| Formula | Space group | System | Theory | Remark | Result | expt. |
|---|---|---|---|---|---|---|
| Ta4GeB | P4/mcc | - | r²SCAN | - | colour CIELAB (L*) 78; colour CIELAB (a*) 0.00; colour CIELAB (b*) 3; colour CIELAB (C*) 3 | - |
| monoclinic Al2Sr2Si | C2/m | - | r²SCAN | - | colour CIELAB (L*) 73; colour CIELAB (a*) -2; colour CIELAB (b*) 4; colour CIELAB (C*) 5 | - |
| P21/c La2SiO5(010) on Pnma GeS(100) | - | - | r²SCAN+rVV10 with HSE06 band edges | - | valence offset (film less substrate) -2.42 eV; conduction offset (film less substrate) 2.13 eV | - |
| tetragonal GeO2 (100) on a monoclinic ZrO2 (110) substrate | - | - | r²SCAN+rVV10 | - | work of separation 0.870 J/m²; shortest distance across 1.81 Å; interface dipole 1.99 eV | - |
| tetragonal Ir2SrAs2 | I4/mmm | - | GGA-PBEsol | - | bulk modulus 101 GPa | - |
| orthorhombic MgCaSi | Pnma | Ca monovacancy, in the growth that favours it most | r²SCAN with HSE06 band edges | - | formation energy with Fermi level in mid gap 1.31 eV | - |
| tetragonal Ir3RhY2Si4 | P-4m2 | - | r²SCAN | - | volume 16.6 Å³ per atom | - |
| rhombohedral PbBaF6 | R-3m | on the lattice of BaSnF6 | r²SCAN | without LO-TO splitting | highest zone-center phonon frequency 552 cm⁻¹ | - |
| triclinic HfKCl14 | P1 | - | r²SCAN+rVV10 | - | hole mass (at 2° from [01−1]) 2.4 m_e; hole mass (at 20° from [1−1−1]) 9.9 m_e; hole mass (at 30° from the normal to the bc plane) 28 m_e | - |
| rhombohedral Hf8C4N | R-3m | Zr substitutional on Hf (3-fold site), 1 in 16 | SCAN+rVV10 | doubtful: it includes the strain energy of another functional's geometry | substitution energy 0.03 eV | - |
| monoclinic SnHgTl2Br4 | C2/m | - | r²SCAN+rVV10 | - | hole mass (at 9° from c) 0.47 m_e; hole mass (along b) 0.85 m_e; hole mass (at 9° from the normal to the bc plane) 2.2 m_e | - |
| tetragonal NbGe2 | I4/mmm | - | PET-OMat-S (machine-learned potential) | - | lowest optical phonon at the zone centre (negative if imaginary) 144.9 cm⁻¹ | - |
| a-Al2O3 covered by crystalline ScTa, interfacial oxygen 2 nm⁻² | - | - | r²SCAN with HSE06 band edges | a learned potential made the glass; doubtful | hole barrier 5.072 eV | - |
| CuCd2GaS4 | Cm | - | DD-r²SCANH with spin-orbit coupling | - | theoretical band gap 1.18 eV | - |
| B-Ta2O5 | - | interstitial Mo, in the growth that favours it most | r²SCAN with HSE06 band edges | - | formation energy with Fermi level at valence band top (charge +6) -15.04 eV; formation energy with Fermi level at valence band top (charge +5) -13.04 eV; formation energy with Fermi level at valence band top (charge +3) -8.08 eV; formation energy with Fermi level at valence band top (charge +2) -4.78 eV; formation energy with Fermi level at valence band top (charge +1) -1.44 eV; formation energy with Fermi level at valence band top (charge 0) 2.19 eV | - |
| cubic GaIrRuHf | F-43m | - | PET-OMAD-S (machine-learned potential) | - | longitudinal speed of sound in a polycrystal 4.898 km/s; transverse speed of sound in a polycrystal 2.642 km/s; elastic Debye temperature 355.4 K | - |
| zinc-blende BAs | - | at 6 GPa | LDA | - | theoretical band gap 1.19 eV | BAs (cubic, F-43m) at ambient pressure: band gap 1.81 eV |
| Pb3Sn2HgS6 | C2/m | - | PET-MAD-S 1.6 (machine-learned potential) | - | shear modulus (Hill average) 13.53 GPa; Young's modulus (Hill average) 35.05 GPa; Poisson's ratio (Hill average) 0.295; longitudinal speed of sound in a polycrystal 2.656 km/s; transverse speed of sound in a polycrystal 1.432 km/s; elastic Debye temperature 160.1 K | - |
| monoclinic CeLi2I8 | C2/m | - | r²SCAN+rVV10 | - | electrons per atom (filled shells, Ce 5d) 2.1; electrons per atom (filled shells, Ce 4f) 1.1; band centre from the valence band top (filled shells, Ce 4f) -0.83 eV; electrons per atom (filled shells, I 5p) 5.2; band centre from the valence band top (filled shells, I 5p) -1.50 eV | - |
| monoclinic TiMn2O6 | P2_1 | - | r²SCAN+U | - | net magnetic moment 0.00 μB per atom | - |
| spinel SnInCuS4 | Imma | - | HSE | - | theoretical least direct gap 1.50 eV; theoretical band gap with spin-orbit coupling 1.31 eV; theoretical least direct gap with spin-orbit coupling 1.49 eV | SnInCuS4 (I-4): band gap 1.4 eV (nanostructure, UV-vis absorption); SnInCuS4 (alloy, Fd-3m): band gap 1.58 eV (80 K, photoluminescence) |
| Sc5NpN6 | C2/m | - | r²SCAN | - | mean Bader basin volume (Sc) 9.0 Å³; mean Bader basin volume (Np) 15.9 Å³; mean Bader basin volume (N) 13.9 Å³ | - |
| tetragonal AlAgTe2 | I-42d | temperature: 300, mass of: Al, mass: 108.0 | Boltzmann equation in r²SCAN+rVV10, with Al's mass set to 108 | - | mean lattice thermal conductivity at 300 K by the Boltzmann equation in r2SCAN, with one element's mass changed 1.72 W/(m K); lattice thermal conductivity in its best direction at 300 K by the Boltzmann equation in r2SCAN, with one element's mass changed 1.76 W/(m K); lattice thermal conductivity in its worst direction at 300 K by the Boltzmann equation in r2SCAN, with one element's mass changed 1.70 W/(m K); ratio of the best direction's lattice thermal conductivity to the worst's at 300 K by the Boltzmann equation in r2SCAN, with one element's mass changed 1.03; mean lattice thermal conductivity with one isotope of each element at 300 K by the Boltzmann equation in r2SCAN, with one element's mass changed 1.72 W/(m K); mean width of the phonons, as a share of their frequency, at 300 K by the Boltzmann equation in r2SCAN, with one element's mass changed 3.51 % | - |
| monoclinic NaRbCsI3 | P2_1/m | - | r²SCAN+rVV10 | - | mean Bader basin volume (Cs) 41.2 Å³; mean Bader basin volume (Rb) 30.2 Å³; mean Bader basin volume (Na) 10.9 Å³; mean Bader basin volume (I) 60.8 Å³ | - |
| tetragonal Cu9PdRh2 | P4/mmm | - | r²SCAN | - | states at the Fermi level per eV per atom of its element (Rh 4d) 1.67; states at the Fermi level per eV per atom of its element (Pd 4d) 0.29; states at the Fermi level per eV per atom of its element (Cu 3d) 0.32 | - |
| tetragonal MnTlBrCl2 | P4/mmm | - | HSE | - | sizes of the largest moments within atomic spheres (Mn) 4.42 μB | - |
| tetragonal Ir3CoLa2As4 | P-4m2 | - | r²SCAN | - | plasma frequency 2.41 eV; rms Fermi velocity 3.04 ×10⁵ m/s; resistivity times mean free path 29.6 ×10⁻¹⁶ Ω m²; lowest plasma frequency 2.10 eV; highest plasma frequency 2.55 eV; resistivity times mean free path along best axis 27.4 ×10⁻¹⁶ Ω m² | - |
| monoclinic VSF3 | P2_1/c | - | r²SCAN+U | - | distance to the next valence band of its spin 0.00 eV | - |
| monoclinic AlCu | C2/m | (20-1) face, Al-terminated, with Cu beneath | r²SCAN | - | surface energy 1.52 J/m² | - |
| rhombohedral RbErS2 (0001) on a pyrochlore-type La2Zr2O7 (110) substrate | - | - | r²SCAN+rVV10 | - | work of separation 0.70 J/m²; shortest distance across 2.74 Å; interface dipole -2.42 eV | - |
| orthorhombic Fe2O2F5 | Imma | - | r²SCAN+U shifted to the HSE06 gap | - | onset of direct absorption at 10 per μm 0.86 eV; efficiency of an ideal solar cell 0.5 μm thick by direct absorption 25.4 % | - |
| tetragonal ordered Ba0.25Sr0.75TiO3 | P4/mmm | - | HSE | - | theoretical band gap 3.29 eV | Ba0.25Sr0.75TiO3 (alloy, Pm-3m): band gap 3.4 eV (film, UV-vis spectrophotometry) |